compound; symmetry; case; method; remark; result; experiment
PrPd₂Hg₆Bi; I4/mmm; -; a learned potential, quasi-harmonic to first order, on a structure that the potential relaxed and DFT didn't; -; "average linear thermal expansion coefficient at 300 K (machine-learning potential) 16.9 ppm/K; mean Grüneisen constant at 300 K using a machine-learned force field 2.18; MLIP-predicted isochoric thermal pressure coefficient at 300 K 3.87 MPa/K; a-axis CTE at 300 K (MLIP) 10.2 ppm/K; linear thermal expansion coefficient along the b axis at 300 K from a machine-learned potential 10.2 ppm/K; thermal expansion coefficient along the c axis at 300 K from a machine-learned potential 30.4 ppm/K"; -
TlMnBr₃; Pnma; -; r2SCAN+U; -; "density 5.61 g/cm3; energy above the lowest-energy combination of other phases 29 meV per atom"; density 5.73 g/cm³ (NH4CdCl3 type, 298 K, pycnometry)
(101̄1) silver surface; R3̄m; 12.3 Å film; PW91; -; density of states within about 0.2 eV of the Fermi energy 0.267 states/eV per atom; -
CoFeO2(OH)2; Pm; -; r2SCAN+rVV10; -; "density 4.45 g/cm3; energy above the lowest-energy combination of other phases 60 meV per atom; cohesive energy per atom 4.57 eV atom⁻¹"; -
Au₂InSn; P6̄m2; on the lattice of Au2AgSn; PBEsol; -; intrinsic resistivity at 300 K 11 μΩ·cm; -
hexagonal boron nitride; -; -1.5% biaxial strain in the (0001) plane; r2SCAN+rVV10; -; theoretical smallest direct gap 4.273 eV; BN (hexagonal (layered), P63/mmc): smallest direct gap 6.42 eV (film, 300 K, photocurrent excitation spectroscopy)
LiGe₂N₃; Cmc2₁; -; r²SCAN; -; "density 4.86 g/cm3; energy above the lowest-energy combination of other phases -133 meV per atom; cohesive energy per atom 4.40 eV atom⁻¹"; -
ordered Si₀.₅Sn₀.₅; Pmma; -2.4% biaxial strain in the (001) plane; PBEsol; doubtful; wavenumber of the lowest-lying optical phonon at the Brillouin zone centre (negative if imaginary) 21.71 cm^-1; -
ErWB₂; Pnma; -; PBE; 4f moments left out; magnetic moment per atom 0.0 μB per atom; -
Cd₃Se₂Br₂; P4̄m2; -; HSE06; -; theoretical smallest direct gap 2.26 eV; -
tetragonal yttrium dicarbide; -; -3% uniaxial strain along [001], other dimensions held; PET-OMat-S (machine-learned potential); -; wavenumber of the lowest-lying optical phonon at the Brillouin zone centre (negative if imaginary) 311.6 cm^-1; -
SrCa₂Cd₂; P4/mbm; -; r2SCAN, for the best-conducting or the mean polarisation; -; first plasmon energy Ep (best-conducting or mean polarisation) 8.09 eV; -
ThMnCoGe₂; P4/nmm; -; r²SCAN; -; average volume per atom 18 A^3/atom; -
RuNiSi₂; P4/mmm; -; PET-OMat-S (machine-learned potential); without LO-TO splitting; highest phonon wavenumber at q = 0 (without LO–TO splitting) 434 cm^-1; -
β-Ga2Se3; Cc; -; r2SCAN+rVV10; -; CBM effective mass 0.19 mₑ; -
Pd₃Cd; I4/mmm; no spin; r²SCAN; -; "density 11.29 g/cm3; cohesive energy per atom 3.64 eV atom⁻¹; density of states at the Fermi level 0.542 per eV per atom"; -
manganese gallium selenide; I4̄; -; r²SCAN; -; average volume per atom 25 A^3/atom; volume 24.76 Å³/atom (diffraction)
CuTh2AsN2; P63/mmc; -; r²SCAN; -; "pressure coefficient dν/dP of the highest optical mode at Γ 1.92 cm⁻¹ per GPa; mode Grüneisen parameter of the highest-frequency zone-center phonon 0.40; pressure coefficient of the highest-frequency Raman mode 2.39 cm⁻¹ per GPa; min. mode Gruneisen parameter at Γ (wavenumbers over 50 cm⁻¹) -4.58; bulk modulus under hydrostatic pressure 126 GPa; maximum phonon frequency ω_max at the Gamma point (no NAC) 600 cm^-1"; -
RbLi3O2; C2/m; -; r²SCAN; -; average volume per atom 12 A^3/atom; -
Hf₃N₂Cl₂; R3m; -; r2SCAN+rVV10; -; "solar absorptivity of a planar surface 43 %; plasmonic quality factor −ε1/ε2 at 633 nm 0.41; R(633 nm) 61 %; reflectivity difference ΔR between polarisations at λ = 633 nm 10 points"; -
LaFeNi₂; C2/m; -; r²SCAN; -; "maximum magnetic moment on an individual atom 2.82 Bohr magnetons; μ0M 0.52 T; magnitude of the spin polarization at the Fermi level 32 %; FM stabilisation energy against the most favourable competing order 40 meV per magnetic atom"; -
NiSn17Se36; P-3m1; -; r2SCAN+rVV10; -; magnetic moment per atom 0.0 μB per atom; -
Hf₂TlC; P6₃/mmc; -; PBEsol; -; intrinsic resistivity at 300 K 11 μΩ·cm; -
SrCd₂Cl₆; P3̄1m; -; r2SCAN+rVV10; -; magnetic moment per atom 0.0 μB per atom; -
Cs₆PdAu₄H₁₈; P4/nmm; -; r2SCAN+rVV10; -; "density 5.35 g/cm3; energy above the lowest-energy combination of other phases 0 meV per atom; cohesive energy per atom 2.56 eV atom⁻¹"; -
Cs2MgFe(CN)6; Fm-3m; -; r2SCAN+rVV10; -; "modulus of rigidity (G) 18 GPa; Young's modulus (Y) 49 GPa"; -
Sn₂TaF₉; P3̄m1; -; HSE06; -; ΔHf -2.9 eV atom⁻¹; -
Cs₂Cd₇Te₈; C222; -; r2SCAN+rVV10; -; "density 5.72 g/cm3; energy above the lowest-energy combination of other phases 93 meV per atom; cohesive energy per atom 2.43 eV atom⁻¹"; -
Be₂AlF₇; P2₁; -; r2SCAN, of the electrons alone, at long wavelengths; -; "optical anisotropy Δn 0.008; index of refraction (n) 1.334"; -
Mg₃PbSe₄; P4̄3m; on the lattice of Mg3HgSe4; mBJ; -; CBM effective mass 0.68 mₑ; -
InAuAgSn; P3m1; -; PET-MAD-S 1.6 (machine-learned potential); -; wavenumber of the lowest-lying optical phonon at the Brillouin zone centre (negative if imaginary) 66.65 cm^-1; -
magnesium tetraphosphide; P2₁/c; -; r²SCAN; -; ΔHf -0.4 eV atom⁻¹; -